Computed values

Task: estimate the DFT (r2SCAN) result for Cu2ZnMnS4 (No. 121).
Answer: field gradient Vzz (S) -0.59 ×10²¹ V/m², field gradient's asymmetry (S) 0.70, quadrupole coupling size (S) 0.995 MHz and highest NQR line (S) 0.537 MHz

Task: estimate the DFT (r2SCAN) result for TaCuAu2 (P4mm).
Answer: resistivity times mean free path along worst axis 15.4 ×10⁻¹⁶ Ω m²

Q: What does r²SCAN+rVV10+SOC give for AgC5N6H3 (No. 14) (under uniaxial strain of +2.4% in the [001] direction)?
A: The volume is 10.2 Å³ per atom.
Experimentally, unstrained AgC5N6H3 (P21/c) has a volume of 10.72 Å³/atom (273 K, diffraction).

Task: estimate the DFT (r2SCAN) result for NbAl3 on AlAs(110).
Answer: interface energy 1.58 J/m²